PBEsol run on NpNi₂ (space group R-3m), uniaxial strain ε = +1.5% along [0001] finished: V/N = 13.9 Å³/atom; vs measured: unstrained NpNi2 (Fd-3m): volume = 14.90 Å³/atom (diffraction)
r²SCAN+rVV10 run on SrPtTe (space group P2₁3) finished: calculated density = 8.23 g/cm^3, E_compound − E_competing phases = 298 meV per atom, cohesive energy = 4.59 eV per atom
PBEsol run on Sr₈Sn₃GeP₈ (space group P1), with the lattice vectors of Ba₈Sn₃GeP₈ finished: computed Eg^dir = 0.685 eV
r²SCAN run on LaBiO₂Te (space group I4mm) finished: distance to the convex hull = 51 meV per atom, cohesive energy = 4.95 eV per atom, calculated density = 7.90 g/cm^3, SOC-corrected formation energy = -2.023 eV per atom
r²SCAN run on V₁₁S₁₆ (space group P-1) finished: calculated density = 3.87 g/cm^3, E_compound − E_competing phases = 5 meV per atom, cohesive energy = 4.90 eV per atom, DOS at EF = 0.19 per eV per atom
HSE06+SOC run on Ag₃SeO₃F₃ (space group R3), holes in the valence band finished: highest power factor normalised by the relaxation time at 300 K = 16 ×10¹⁰ W/(m K² s), highest power factor normalised by the relaxation time at 600 K = 17 ×10¹⁰ W/(m K² s), highest power factor normalised by the relaxation time at 900 K = 15 ×10¹⁰ W/(m K² s)
HSE06 run on Mg₅Sb (space group Cmmm), (100) facet, 6.6 Å thick layer (remark: doubtful: it includes the strain energy of another functional's geometry) finished: γ_surf = 0.63 J/m2
HSE06 run on SnSeTe (space group C2/m) finished: D(E) averaged from about 0.2 eV below to about 0.2 eV above EF = 0.392 states/eV per atom
r²SCAN run on AgScCr₂O₈ (space group I-4m2) finished: vibrational free energy at 50 K = 70 meV per atom, vibrational free energy at 100 K = 68 meV per atom, vibrational free energy at 200 K = 57 meV per atom, vibrational free energy at 298 K = 38 meV per atom, vibrational free energy at 600 K = -55 meV per atom, vibrational free energy at 1000 K = -233 meV per atom
r²SCAN run on KYCu₂O₄ (space group P4/mmm) finished: r.m.s. amplitude of thermal vibration of K along the c-axis at T = 298 K = 0.093 Å, K RMS displacement ⊥ c at 298 K = 0.110 Å, r.m.s. amplitude of thermal vibration of Y along the c-axis at T = 298 K = 0.081 Å, Y RMS displacement ⊥ c at 298 K = 0.064 Å, r.m.s. amplitude of thermal vibration of Cu along the c-axis at T = 298 K = 0.088 Å, Cu RMS displacement ⊥ c at 298 K = 0.060 Å
r²SCAN run on ZrTi₂W (space group P4/mmm) finished: lightness in the CIE L*a*b* color space = 79, CIELAB a* = 0.00, b* coordinate in CIELAB colour space = 5, C* = 5
r²SCAN run on Y₆Au₂Se (space group P2₁/c) finished: net magnetization = 0.16 μB per atom
r²SCAN run on Ca₅La (space group P4/mmm) finished: imaginary part of the interband dielectric function at 0.5 eV = 90, imaginary part of the interband dielectric function at 0.75 eV = 38, imaginary part of the interband dielectric function at 1 eV = 24, imaginary part of the interband dielectric function at 1.25 eV = 19, imaginary part of the interband dielectric function at 1.5 eV = 13, imaginary part of the interband dielectric function at 2 eV = 6.0
HSE06 run on CuAu-type InGaAs₂, gallium-site beryllium neighboring a missing arsenic atom, ordered alloy structure finished: metastable charge-state transition level (2+/1+) referenced to the VBM = 0.35 eV, metastable charge-state transition level (2+/1+) under the CBM = 0.28 eV
HSE06+SOC run on junction between In₀.₁₂₅Al₀.₈₇₅P₀.₈₁₂₅Sb₀.₁₈₇₅ and Ge, coherently strained to (110)-oriented GaAs finished: VBO (first layer relative to the second layer) = -1.098 eV, computed bandgap of the first layer = 1.743 eV, computed bandgap of the second layer = 0.711 eV
r²SCAN run on AgAuInGaTe₃Se (space group P1), (1-11) facet finished: γ_surf = 0.23 J/m2
r²SCAN run on AlNbO₃ (space group P2/c) finished: V/N = 10.0 Å³/atom
r²SCAN run on LiEuTbS3 (space group C2/m) finished: E_form = -2.23 eV per atom
r²SCAN run on BaGaNpO₆ (space group P312) finished: splitting of the top two valence bands = 0.04 eV
r²SCAN run on V₁₁Al (space group Immm) finished: average atomic basin volume of vanadium from Bader analysis = 13.5 Å3, average atomic basin volume of aluminum from Bader analysis = 15.6 Å3
r²SCAN+U run on AgCrF6 (space group P-1) finished: saturation magnetic polarisation Js = 0.11 T
r²SCAN+U run on Fr₂MnV₂O₆Br₂ (space group Cmm2) finished: density-of-states mass of conduction electrons = 15 m₀, conduction band effective density of states Nc at 300 K = 1.5e+21 cm⁻³, ΔE to next CB (same spin) = 0.00 eV, effective mass (holes) = 13 m₀, hole DOS mass mdh = 12 m₀, effective valence band density of states (300 K) = 1.1e+21 cm⁻³
r²SCAN run on L12-ordered Cu₃Ag, absolute temperature 600 K finished: median mean free path of heat carriers = 3.0 nm, median group speed of heat-conducting phonon modes = 2.4 km s⁻¹, median relaxation time τ of the heat carriers = 1.1 ps
r²SCAN run on BaNd₂MnS₅ (space group I4/mcm) (remark: 4f levels left out; 4f moments left out) finished: ∂Eg/∂p = -43.4 meV/GPa, computed ∂Eg/∂(ln V) = 2.74 eV, computed hydrostatic deformation potential of the lowest direct gap (dE/d ln V) = 1.86 eV, logarithmic derivative of the magnetic moment with respect to volume = 0.09, bulk modulus (K) = 63.1 GPa
r²SCAN run on LaBiSnO6 (space group P-31c) finished: strongest infrared line wavenumber = 441 1/cm, intensity of the strongest infrared line = 2565 km/mol, total integrated IR intensity = 6809 km/mol, highest longitudinal-optic (LO) polar mode frequency = 622 1/cm
r²SCAN run on LiGeTaO5 (space group C2/c) finished: number of electrons in occupied 2p states per O atom = 5.0, oxygen 2p band centre (filled states only, valence band top at zero) = -2.25 eV
r²SCAN+rVV10 run on La₇HgBr₁₂ (space group R-3) finished: computed smallest valence-to-conduction band separation at the same k-point = 0.26 eV, computed Eg (with SOC) = 0.22 eV
r²SCAN run on Zr₂Cu₂Si₃ (space group Cmcm) finished: average Bader charge of Zr = 1.49 e, average Bader charge of Cu = -0.37 e, average Bader charge of Si = -0.75 e
r²SCAN run on AuGaS₂ (space group R-3m) finished: E_form = -0.50 eV per atom
HSE06 run on Fr₂US₃ (space group C2/m) finished: computed smallest valence-to-conduction band separation at the same k-point = 2.47 eV
r²SCAN+rVV10 run on BiAsSe₃ (space group R3m) finished: pressure coefficient dω/dp of the highest optical phonon = 2.6 cm-1/GPa, γi of the highest-frequency mode = 0.38, lowest mode gamma of vibrations at 50 cm-1 or higher = 0.18, K = 32 GPa
revPBE run on cubic caesium tin chloride (space group Pm-3m) finished: E_form = -1.43 eV per atom